Simulation summary

- half-Heusler TiRhBi: DFT-r2SCAN atomic volume 20 Å³/atom
- MnTaMoIr (P-43m): rVV10 atomic volume 16 Å³/atom
- Cu2InAlSe4 (I-4), under biaxial strain of -0.75% in the (001) plane: DFT-PBEsol atomic volume 23 Å³/atom
- Au(AsF6)2 (P-1): r2SCAN+rVV10 atomic volume 13 Å³/atom
- K2CdSnS3Se (Cm): DFT-PBEsol atomic volume 28 Å³/atom
- Ba2RuCoO6 (Fm-3m): DFT-PBEsol atomic volume 12 Å³/atom
- TcBr4 (Pbca): r2SCAN+rVV10 atomic volume 29 Å³/atom [measured: volume 28.38 Å³/atom (157 K, diffraction)]
- InGa5B2Sb8 (R3m): DFT-HSE06 atomic volume 27 Å³/atom
- SrCa2Zn3 (P4/mmm): DFT-r2SCAN atomic volume 26 Å³/atom
- Fe3PtN (Pm-3m): DFT-r2SCAN atomic volume 11 Å³/atom
- C15H7NO3 (P21): r2SCAN+rVV10 atomic volume 10 Å³/atom
- BaSrAgBi (F-43m), under biaxial strain of +4.5% in the (111) plane: DFT-HSE06 atomic volume 38 Å³/atom
- Ni(NO3)2 (R-3): r2SCAN+U atomic volume 11 Å³/atom [measured: Ni(NO3)2 (Pa-3): volume 10.85 Å³/atom (diffraction)]
- Bi2PTe3IBr2 (P31m): rev-vdW-DF2 atomic volume 34 Å³/atom
- Gd3Nb4O3 (Pm): DFT-r2SCAN atomic volume 18 Å³/atom
- SnB2VO6 (R-3), -2.4% uniaxial strain along [0001]: DFT-HSE06 atomic volume 11 Å³/atom
- SrNi2C2 (Cmmm): DFT-r2SCAN atomic volume 16 Å³/atom
- WInO4 (Cmmm): DFT-PBEsol atomic volume 12 Å³/atom
- CuAu-ordered CuAlS2, at 3 gigapascals: DFT-r2SCAN atomic volume 18 Å³/atom [measured: CuAlS2 (I-42d) at ambient pressure: volume 18.57 Å³/atom (diffraction)]
- La3MgO (Imm2): r2SCAN+rVV10 atomic volume 29 Å³/atom
- Sr3Lu4O9 (R32): DFT-r2SCAN atomic volume 15 Å³/atom
- PtPdSi4 (P4/mmm), at 15 gigapascals: r2SCAN+SOC atomic volume 15 Å³/atom
- Sr2BiH2 (I4/mmm): BEEF-vdW atomic volume 24 Å³/atom
- MoCr3H4 (P63/mmc): DFT-PBEsol atomic volume 7 Å³/atom